{"compound": "Pnma GdGaO3(100) on F-43m ZnTe(110)", "method": "r²SCAN+rVV10 with HSE06 band edges", "remark": "4f levels left out", "valence offset (film less substrate) [eV]": -3.10, "conduction offset (film less substrate) [eV]": 0.69}
{"compound": "Hf2NiZnN", "space_group": "P4/nmm, #129", "system": "(100) surface plane, 8.5 Å thin film", "method": "PBEsol", "density of states within about 0.2 eV of the Fermi level [states/eV per atom]": 0.448}
{"compound": "Sc4ZrZn", "space_group": "P4/mmm, #123", "method": "r2SCAN", "shear modulus [GPa]": 39.4, "Young's modulus [GPa]": 98.5, "Poisson ratio": 0.25, "density [g/cm³]": 4.11, "hydrostatic bulk modulus [GPa]": 65.1, "universal anisotropy index": 0.79}
{"compound": "Hf6RuAl2", "space_group": "P-62m, #189", "method": "r2SCAN", "states at Fermi level with spin-orbit coupling [per eV per atom]": 0.91, "cohesive energy with spin-orbit coupling [eV/atom]": 5.88}
{"compound": "FeAl2", "space_group": "Fddd, #70", "system": "T/K = 300", "method": "r2SCAN", "cubic forces at classical thermal displacements percent of harmonic": 13, "four phonon percent of heat carrying phonons scattering": 5, "tunnelling percent of conductivity": 2}
{"compound": "Ba2Cd(OH)6", "space_group": "P21/c, #14", "method": "r2SCAN", "nearest neighbours (O–H) [Å]": 0.97, "nearest neighbours (Cd–O) [Å]": 2.24, "nearest neighbours (Ba–O) [Å]": 2.69}
{"compound": "Rb2RhTe3O12", "space_group": "R-3m, #166", "method": "r2SCAN", "net moment [μB per atom]": 0.00}
{"compound": "InSn", "space_group": "P4/mmm, #123", "system": "ε_[100] = -2%, uniaxial", "method": "optPBE-vdW", "remark": "doubtful: the k-mesh, or the interpolation on it, may be too coarse; without LO-TO splitting", "top optical phonon [cm⁻¹]": 83}
{"compound": "YIn3S6", "space_group": "P21/m, #11", "system": "In-on-S antisite (InS), 2e site (0.1, 0.25, 0.45)", "method": "r²SCAN with HSE06 band edges", "remark": "further charges may be stable; From another starting structure this defect rearranged the whole cell, so a lower form exists, its energies are upper limits, and its levels may be wrong", "transition level above valence band (0/-1) [eV]": 1.72, "transition level below conduction band (0/-1) [eV]": 0.25}
{"compound": "1T-HfS2", "space_group": "P-3m1", "method": "HSE06+SOC", "undoped Seebeck coefficient with scattering by density of states (900 K) [μV/K]": 187}
{"compound": "BaRuIrGe2", "space_group": "I-4m2, #119", "system": "(100) surface plane, 17.1 Å thin film", "method": "HISS", "theoretical band gap [eV]": 0.00}
{"compound": "CuGaTe2", "space_group": "Pm, #6", "method": "r2SCAN", "remark": "doubtful: the gap is so narrow that the bands may be crossed or inverted", "theoretical smallest direct gap [eV]": 0.498, "experiment": "CuGaTe2 (I-42d): band gap 1.2 eV"}
{"compound": "SiTe2", "space_group": "I-42d, #122", "system": "free holes", "method": "HSE06+SOC", "highest power factor over relaxation time (300 K) [×10¹⁰ W/(m K² s)]": 7.6, "highest power factor over relaxation time (600 K) [×10¹⁰ W/(m K² s)]": 22, "highest power factor over relaxation time (900 K) [×10¹⁰ W/(m K² s)]": 35}
{"compound": "Rb2Li2TiS4", "space_group": "P42/mcm, #132", "method": "r²SCAN+rVV10", "quadrupole coupling size (Li) [MHz]": 0.057, "highest NQR line (Li) [MHz]": 0.029, "field gradient Vzz (Ti) [×10²¹ V/m²]": 0.28, "field gradient's asymmetry (Ti)": 0.00, "quadrupole coupling size (Ti) [MHz]": 1.66, "highest NQR line (Ti) [MHz]": 0.356}
{"compound": "4H-SiC", "space_group": "P63mc, #186", "system": "C–Si complex (CSi–SiC)", "method": "HSE06", "net spin moment (charge +1) [μB]": 1, "net spin moment (charge 0) [μB]": 0}
{"compound": "Sr2RhPaO6", "space_group": "Fm-3m", "method": "r2SCAN", "electrons per atom (filled shells, O 2p)": 4.9, "band centre from the valence band top (filled shells, O 2p) [eV]": -3.86}